Computed values

Cr2Be3B (P63/mmc, #194) by r²SCAN => mean atomic volume 8.2 Å3/atom
Cs3Ca2H4F3 (I4/mmm, #139) by HSE06 => calculated Eg^dir 4.77 eV
TaReP (Pnma, #62) by PBEsol => net magnetization 0.00 μB/atom
hcp hafnium by PBEsol => product of resistivity and electron mean free path in the ab plane 15.18 10⁻¹⁶ Ω m², ρ0λ along c 11.27 10⁻¹⁶ Ω m²
Al2Se3 (aluminum selenide) (Cc, #9) by r²SCAN => static dielectric constant used in the polaron calculation 8.4
CuGaGe2P4 (I-4, #82) by r2SCAN+rVV10 => net magnetization 0.00 μB/atom
HfSnTe4 (Cmc21, #36) by r2SCAN+rVV10 => mass density 7.05 g/cm3, energy relative to the most stable decomposition products 22 meV atom⁻¹, E_coh per atom 3.93 eV per atom
Ac3Bi2Sb (I4/mmm, #139) by r²SCAN => net magnetization 0.00 μB/atom
Rb5Pb2Cr4O8 (Cm, #8) by r2SCAN+rVV10 (remark: the magnetic order is undecided) => maximum local magnetic moment 2.33 Bohr magnetons, Js 0.21 T, spin polarization ratio at the Fermi energy (absolute value) 99 %, FM stabilisation energy against the most favourable competing order -3 meV per magnetic atom
Rb2ZnCrF6 (P4/mmm, #123) by r2SCAN+U => formation energy from the elements -2.84 eV per atom
γ-TiCu (P4/nmm), at 4.5 GPa by PBEsol => mean atomic volume 13.4 Å3/atom; vs expt.: TiCu (P4/nmm) at ambient pressure: volume = 14.22 Å³/atom (diffraction)
beta-diniobium carbide by optB88-vdW => mean atomic volume 14.2 Å3/atom
Mn2CoH7 (Imm2, #44), double counting: fixed, kelvin: 600 by PBEsol+DMFT at 600 K with a fixed double counting => percentage of magnetic-ion-derived states at the poorer edge of the DMFT gap Eg, reported as 0 if Eg is zero or set by a wide band 38 %
BaTeI (P21/c, #14) by r2SCAN+rVV10 => formation energy from the elements -1.78 eV per atom
cubic cadmium sulphide (F-43m, #216) by HSE06 => calculated band-gap energy 2.11 eV; vs expt.: band gap = 2.5 eV (β, zincblende)
NaZr2Te6 (Pmm2, #25) by r2SCAN+rVV10 => calculated band-gap energy 0.00 eV
NaBaAl4O6N (P63mc, #186) by r²SCAN => formation energy from the elements -2.90 eV per atom
tetragonal sodium aluminum hydride by rev-vdW-DF2 => mass density 1.31 g/cm3, energy relative to the most stable decomposition products -21 meV atom⁻¹; vs expt.: density = 1.28 g/cm³ (tetragonal)
AcRh (Fm-3m, #225) by r²SCAN => mass density 10.14 g/cm3, energy relative to the most stable decomposition products 133 meV atom⁻¹, E_coh per atom 5.10 eV per atom, N(EF) 0.09 per eV per atom
BaMn3CuAs3 (Cmmm) by r²SCAN => mass density 5.89 g/cm3, energy relative to the most stable decomposition products 47 meV atom⁻¹, E_coh per atom 3.71 eV per atom
zinc-blende indium phosphide, (111) in-plane biaxial strain of +0.75% by Vashishta (force field) => strain energy 1.153 meV atom⁻¹, half-trace of the in-plane stress tensor (compression negative) 0.965 GPa
GdLuO3 (R3c, #161) by PBEsol (remark: without LO-TO splitting) => highest optical phonon frequency at Γ 599 cm⁻¹
Ba2O(O2) (P4/mmm, #123) by r²SCAN => mass density 5.58 g/cm3, energy relative to the most stable decomposition products 52 meV atom⁻¹, E_coh per atom 4.82 eV per atom
Ba2ZnO2Te (P4/mmm, #123) by r²SCAN => highest hole effective mass in any crystal direction 2.57 mₑ, energy separation to the next band at the valence band maximum 0.00 eV, smallest vertical gap to the next band up among states near the conduction band edge 2.34 eV, smallest energy separation to the next band among states near the valence band maximum 0.00 eV
Sr2HgWO6 (Fm-3m, #225) by a calculation of effective masses (r2SCAN on HSE06's structure, without spin-orbit coupling) => smallest principal effective mass of holes 0.60 mₑ, highest hole effective mass in any crystal direction 0.60 mₑ, energy separation to the next band at the valence band maximum 0.00 eV, smallest vertical gap to the next band up among states near the conduction band edge 0.04 eV, smallest energy separation to the next band among states near the valence band maximum 0.00 eV
BaIBr (barium bromoiodide) (P3m1, #156) by rev-vdW-DF2 => mass density 4.21 g/cm3, energy relative to the most stable decomposition products 153 meV atom⁻¹; vs expt.: BaIBr (Pnma): density = 5.2 g/cm³ (single crystal, Eu-doped)
Pt/Pd/Ir(111) at 150 °C by RPBE => energy of the most favorable exchange with the second layer 0.04 eV
vacancy-ordered double perovskite cesium chloroplatinate by WC => calculated lowest direct band-gap energy E_dir 1.982 eV; vs expt.: optical gap = 2.16 eV (powder)
Ni4CoFe4S8 (F-43m) by PBE => mass density 5.36 g/cm3, E_coh per atom 4.44 eV per atom, N(EF) 0.50 per eV per atom; vs expt.: Ni4CoFe4S8 (pentlandite, Fm-3m): density = 4.8 g/cm³
Y5CoB (P4/nmm, #129) by r²SCAN => mean atomic volume 25.7 Å3/atom
TiTa2B4 (Immm) by PBEsol => electrical resistivity at 300 K 8.8 micro-ohm cm
KNiCrF6 (Imma, #74) by r²SCAN => mass density 3.35 g/cm3, energy relative to the most stable decomposition products 15 meV atom⁻¹, E_coh per atom 4.42 eV per atom